DFT results

compound & space group & system & theory & remark & result & expt. \\
\hline
cubic AlP(100) on tetragonal Pb2ZrTiO6(100) [perovskite (110)] & - & - & r2SCAN+rVV10 & - & shortest interatomic distance across the interface 1.70 Å & - \\
Ti4PtLi & P4/mmm, no. 123 & -2.4% isotropic strain within the (110) plane & PBEsol+DMFT & - & maximum PM-phase persistent d-shell moment 0.111 μB; maximum instantaneous local moment of a d shell 1.714 μB; m*/m_band 1.158 & - \\
SrMg30CoO32 & P4/mmm, no. 123 & - & r2SCAN+U shifted to the HSE06 gap & - & direct-transition absorption onset at α = 1 × 10⁴ cm⁻¹ 6.08 eV; calculated energy difference ΔE (absorption onset minus band gap) 1.61 eV; direct-transition absorption onset at α = 10 × 10⁴ cm⁻¹ 6.90 eV; α_dir(589 nm) 0.00 per μm; ideal solar conversion efficiency of a 0.5 micron thick PV cell without phonon-assisted absorption 0.0 % & - \\
RbInMo2O8 & P-3m1, no. 164 & - & DFT (r2SCAN) & - & dE_g/dP 23.8 meV/GPa; calculated band gap volume deformation potential -0.65 eV; calculated derivative of the smallest direct gap with respect to ln V -0.65 eV; incompressibility K 27.2 GPa & - \\
RuCuAl2 & Fm-3m, no. 225 & (110) face, 4.2 Å thin film & BEEF-vdW & - & mean density of states in a window of roughly ±0.2 eV centred on E_F 0.552 states/eV per atom & - \\
CaCuP & P6_3/mmc, no. 194 & - & HSE06 with spin–orbit coupling & - & effective mass of holes m_h along the highest-mass direction 0.81 m_e; effective hole mass for density of states calculations 0.33 m_e; effective density of states in the valence band at room temperature 4.7e+18 cm^-3 & CaCuP (P63/mmc): hole mass = 0.44 m_e (film) \\
Ta14AuS2 & R-3, no. 148 & (01-12) face, S-terminated, with Ta beneath & DFT (r2SCAN) & - & workfunction 3.75 eV & - \\
LuOBr & - & two-dimensional (2D) nanosheet, bilayer, 180° twist, Br on top of O & vdW-DF-C09 & - & bilayer binding energy 0.295 J/m² & - \\
Ni3PtSi4 & P2_1/m, no. 11 & - & DFT (r2SCAN) & - & minimum Ni–Si interatomic distance 2.26 Å; minimum Pt–Si interatomic distance 2.39 Å & - \\
PtSnO4 & P2/m, no. 10 & - & hybrid DFT (HSE06) & - & calculated direct band gap 1.54 eV & - \\
AlB2-type VB2 & P6/mmm & - & DFT (r2SCAN) & - & worst-axis resistivity scaling figure of merit ρ_0 × λ 7.98 ×10⁻¹⁶ Ω m² & - \\
BaMo(AsO4)2 & P-3 & - & r2SCAN+U & - & energy above the convex hull 16 meV/atom; D_calc 4.86 g/cc & - \\
In5GaAlSb7 & R3m & - & vdW-DF-cx & - & calculated band gap 0.00 eV & - \\
LiCaTa2O6F & Imma & - & DFT (r2SCAN) & - & E_f -3.23 eV/atom & - \\
Mg2Ag3Ga & P2/m, no. 10 & - & DFT (r2SCAN) & metallic, and in good metals electrons carry most of the heat & B/G ratio 3.07; longitudinal speed of sound 3.91 km s⁻¹; v_t 1.86 km s⁻¹; mean acoustic wave velocity 2.10 km s⁻¹; θ_Debye 240 K; minimum lattice thermal conductivity κ_min 0.63 W m⁻¹ K⁻¹ & - \\
Ti8MnCu7 & P4mm, no. 99 & double counting: fixed, bands: pbesol, kelvin: 600 & PBEsol+DMFT at 600 K with a fixed double counting, paramagnetic & - & DMFT bandgap E_g in the PM phase 0.0 eV; long-time μ_loc (DMFT) 2.88 μB; DMFT local moment μ_loc (instantaneous) 3.17 μB & - \\